First-principles data

formula, symmetry, system, theory, remark, result, measured
rock-salt lutetium mononitride, -, at 600 K, DFT (r2SCAN), -, phonon frequency at which cumulative κ_lat reaches 50% of the total 118 cm-1; phonon frequency at which cumulative κ_lat reaches 90% of the total 366 cm-1, -
NpO(AsO4), C2/c, -, DFT (r2SCAN), -, convex hull distance ΔE_hull 0.0 meV/atom; cohesive energy (E_coh) 5.35 eV per atom; D_calc 5.79 g cm⁻³; formation energy per atom including spin-orbit coupling -2.311 eV per atom, -
Ti10Ga3As3, P-62m, -, DFT (r2SCAN), -, nearest-neighbour Ti–As distance 2.58 Å; nearest-neighbour Ti–Ga distance 2.58 Å; distance between nearest titanium atoms 2.59 Å, -
Eu3O(OH)4, P-3m1, -, hybrid DFT (HSE06), -, calculated E_gap 1.16 eV, -
In2CrTiF8, P-1, -, r2SCAN+U+rVV10, -, elastic tensor component C45 -0.6 GPa; elastic tensor component C46 0.2 GPa; elastic tensor component C56 -4.2 GPa, -
chalcostibite CuSbS2, Pnma, -, rev-vdW-DF2, -, a-axis length 6.090 Å; cell parameter along the b axis 3.807 Å; c lattice constant 14.401 Å, "a = 6.018, b = 3.796, c = 14.495 Å (diffraction, on the paper's own axes)"
boron bromide (BBr3), P63/m, at 2 GPa, PBEsol+D3, -, lowest q = 0 optical phonon frequency ν_opt (minus sign if imaginary) 48.87 cm-1, -
Ti2Ta3VC4, C2, -, hybrid DFT (HSE06), -, DOS near EF (about ±0.4 eV) 0.328 states/eV per atom; Γ-point frequency of the computational cell's topmost phonon branch 785.3 cm-1; ΔH_mix relative to TiTa2C2 (Immm) and TiV2C2 (Immm) 21.04 meV/atom, -
Y6IrO12, R-3, at 300 K, DFT (r2SCAN), -, "phonon thermal conductivity along the a axis 5.0 W/m·K; κ_lat (b axis) 5.0 W/m·K; κL,c 6.4 W/m·K", -
BaSrCdMoO6, R-3, -, hybrid DFT (HSE06), -, calculated E_gap 3.77 eV, -
Rb2TlPaBr8, P2/m, -, r2SCAN+rVV10, -, convex hull distance ΔE_hull 97 meV/atom; cohesive energy (E_coh) 3.44 eV per atom; D_calc 4.12 g cm⁻³; formation energy per atom including spin-orbit coupling -1.535 eV per atom, -
Mg4Ir2B3, C2/m, -, DFT (r2SCAN), "metallic, and in good metals electrons carry most of the heat", B/G 2.42; longitudinal wave velocity 5.57 km s⁻¹; transverse acoustic velocity 2.87 km s⁻¹; average elastic wave velocity vm 3.22 km s⁻¹; θ_Debye 395 K; minimal lattice thermal conductivity (k_min) 1.1 W/m·K, -